1. TaWRu4In2 (R-3m), 2 + 2 superlattice: r2SCAN+rVV10 calculated E_g 0.00 eV
2. MnFe3Te4 (P-42m): mBEEF calculated E_g 0.00 eV
3. Al4CuRu (R-3m): r2SCAN calculated E_g 0.00 eV
4. Mn3P (I-4), uniaxial strain ∥ [001]: -1.6%: HSE06 calculated E_g 0.00 eV [experiment: unstrained Mn3P (I-4): band gap = 0 eV (a metal, no gap)]
5. BCu2InSeTe3 (P1): r2SCAN+SOC calculated E_g 0.80 eV
6. La4O9Sr3 (R3): HSE06 calculated E_g 4.58 eV
7. TiCo2ZnGe2 (P-3m1), on the lattice of ScCo2ZnGe2: HSE06 calculated E_g 0.00 eV
8. Pd4Cu3As (I4/mmm): HSE06 calculated E_g 0.00 eV
9. AsSe4SF (P1): RS-DDH calculated E_g 1.67 eV
10. AlC7NSi7 (Pmn21): r2SCAN+rVV10 calculated E_g 2.72 eV
11. cadmium silicon diphosphide chalcopyrite: MS1 calculated E_g 1.81 eV [experiment: band gap = 2.2 eV (chalcopyrite, 0 K)]
12. ClIrS (P3m1): HSE06 calculated E_g 2.68 eV
13. InGaPSb (R3m), +3.6% uniaxial strain along [0001]: PBEsol calculated E_g 0.00 eV
14. K6MgS4 (P63mc): HSE06 calculated E_g 3.37 eV
15. Ni2Pt6B (Fm-3m): r2SCAN calculated E_g 0.00 eV
16. PtAu3 (I4/mmm), (100) surface, 10.3 Å film: LDA calculated E_g 0.00 eV
17. OSSb2Se (C2/m): PBEsol calculated E_g 0.85 eV
18. K3La2O6Tl (C2/m): r2SCAN calculated E_g 2.34 eV
19. AsCuO4Pb (P-1), (001) biaxial strain, ε = +0.75%: r2SCAN+SOC (remark: doubtful: a label or description may not fit the structure that was computed) calculated E_g 2.01 eV
20. TiO2 (Fd-3m): evGW0@r2SCAN calculated E_g 6.42 eV [experiment: TiO2 (phase not stated): band gap = 3.05 eV (above 800 K)]
21. AgO4Ru2 (Pnma): r2SCAN calculated E_g 0.00 eV
22. WPt3Cu2 (P4/mmm): HSE06 calculated E_g 0.00 eV
23. Au2F5OP (Imm2), fixed Ag2POF5 cell: r2SCANh calculated E_g 2.15 eV
24. YGaS3 (Ama2): GW (G0W0@r2SCAN) calculated E_g 3.47 eV
25. NaRbTe (F-43m): PBEsol calculated E_g 1.91 eV
26. Ca2Ga4SSe7 (Pm): HSE06 calculated E_g 2.79 eV
27. Ir2TiV (P4/mmm): r2SCAN calculated E_g 0.00 eV
28. Cd5SSe4 (I-4), (100) slab, film thickness 14.3 Å: r2SCAN calculated E_g 0.95 eV
29. I2Sr2Te (R-3m): HSE06+D3 calculated E_g 3.63 eV
30. NaTiVS4 (Cm): HSE06 calculated E_g 1.05 eV
31. Ag3S3SeV (R3m): HSE06 calculated E_g 1.69 eV
32. Bi2GaGe (P-3m1): r2SCAN+rVV10 calculated E_g 0.00 eV